Values from experiment

When Mn7Pb3O15 (Cmc21, Z = 8, diffraction) is measured, the conventional cell volume is 2337 Å³, or 11.68 Å³ per atom.

When C9H5F4 (P-1, Z = 2, 100 K, diffraction) is measured, the conventional cell volume is 381.7 Å³, or 10.60 Å³ per atom.

Researchers measured Gd2ClC (R-3m, hexagonal axes, 12 atoms per cell) and found that its conventional cell volume is 239.5 Å³, or 19.96 Å³ per atom.

When Cs2NaYCl6 (elpasolite (cubic K2NaAlF6 type), Fm-3m, Z = 4, powder X-ray diffraction) is measured, the conventional cell volume is 1236 Å³, or 30.90 Å³ per atom.

When FeNi2S4 (violarite, spinel type, Fd-3m, Z = 8, 298 K, X-ray diffraction) is measured, the conventional cell volume is 847.7 Å³, or 15.14 Å³ per atom.

When SrMnBi2 (I4/mmm, 16 atoms per cell, diffraction) is measured, the conventional cell volume is 485.2 Å³, or 30.32 Å³ per atom.

Researchers measured LiAl (NaTl type, Fd-3m, 16 atoms per cell, 300 K) and found that its conventional cell volume is 258.5 Å³, or 16.16 Å³ per atom.

Researchers measured C3H6O4N3Cl (Cmc21, 68 atoms per cell, 293 K, diffraction) and found that its conventional cell volume is 695.5 Å³, or 10.23 Å³ per atom.

Researchers measured BaUS3 (Pnma, 20 atoms per cell, 100 K, diffraction) and found that its conventional cell volume is 553.9 Å³, or 27.70 Å³ per atom.

When CeSiRh2 (Cmcm, Z = 4, diffraction) is measured, the conventional cell volume is 291.4 Å³, or 18.22 Å³ per atom.

When C11H8NO4 (P-1, 48 atoms per cell, 293 K, diffraction) is measured, the conventional cell volume is 474.3 Å³, or 9.88 Å³ per atom.

When MoSi2 (MoSi2 type, I4/mmm, Z = 2) is measured, the conventional cell volume is 80.91 Å³, or 13.49 Å³ per atom.

Researchers measured Cr2CdSe4 (Fd-3m, Z = 8, diffraction) and found that its conventional cell volume is 1236 Å³, or 22.07 Å³ per atom.

Researchers measured LaS (Fm-3m, 8 atoms per cell) and found that its conventional cell volume is 200.2 Å³, or 25.03 Å³ per atom.

Researchers measured AlCu2Mn (Cu2AlMn type (L21), Fm-3m, 16 atoms per cell, high-temperature phase) and found that its conventional cell volume is 210.3 Å³, or 13.15 Å³ per atom.

When NiMoP (P-62m, 9 atoms per cell, diffraction) is measured, the conventional cell volume is 110.2 Å³, or 12.24 Å³ per atom.

When ScBrO (Pmmn, Z = 2, 293 K, diffraction) is measured, the conventional cell volume is 122.1 Å³, or 20.36 Å³ per atom.

When Cs2AlF5 (Pmn21, 48 atoms per cell, 295 K, diffraction) is measured, the conventional cell volume is 925.7 Å³, or 19.29 Å³ per atom.

When GeSe (NaCl type, Fm-3m, 8 atoms per cell, 924 K, X-ray diffraction) is measured, the conventional cell volume is 188.1 Å³, or 23.52 Å³ per atom.

Researchers measured BaH2 (Pnma, 12 atoms per cell, powder X-ray diffraction) and found that its conventional cell volume is 223.4 Å³, or 18.62 Å³ per atom.

When FeSe2 (Pnnm, 6 atoms per cell, 50 K, diffraction) is measured, the conventional cell volume is 98.89 Å³, or 16.48 Å³ per atom.

Researchers measured CdSe (sphalerite, F-43m, Z = 4, 298 K) and found that its conventional cell volume is 221.4 Å³, or 27.68 Å³ per atom.

Researchers measured Ni2B (I4/mcm, Z = 4, diffraction) and found that its conventional cell volume is 105.8 Å³, or 8.82 Å³ per atom.

When LiNbS2 (P63/mmc, Z = 2, diffraction) is measured, the conventional cell volume is 124 Å³, or 15.49 Å³ per atom.

When SrAu2Si2 (I4/mmm, Z = 2, single crystal, single-crystal X-ray diffraction) is measured, the conventional cell volume is 193.6 Å³, or 19.36 Å³ per atom.

Researchers measured GdTe (NaCl type, Fm-3m, Z = 4, 298 K) and found that its conventional cell volume is 231.4 Å³, or 28.92 Å³ per atom.

When LuRu4B4 (I41/acd, 72 atoms per cell, X-ray diffraction) is measured, the conventional cell volume is 823.1 Å³, or 11.43 Å³ per atom.

Researchers measured ZnTiO3 (ilmenite, R-3, hexagonal axes, 30 atoms per cell) and found that its conventional cell volume is 311.3 Å³, or 10.38 Å³ per atom.

When Ba2YbSbO6 (Fm-3m, 40 atoms per cell, X-ray powder diffraction) is measured, the conventional cell volume is 586 Å³, or 14.65 Å³ per atom.

When HoNiB4 (I4/mmm, 48 atoms per cell, 298 K) is measured, the conventional cell volume is 479.1 Å³, or 9.98 Å³ per atom.

When H9C3N5Cl2 (P-1, Z = 2, 293 K, diffraction) is measured, the conventional cell volume is 403.1 Å³, or 10.61 Å³ per atom.

When BaZrS3 (Pnma, 20 atoms per cell, powder X-ray diffraction) is measured, the conventional cell volume is 495.3 Å³, or 24.76 Å³ per atom.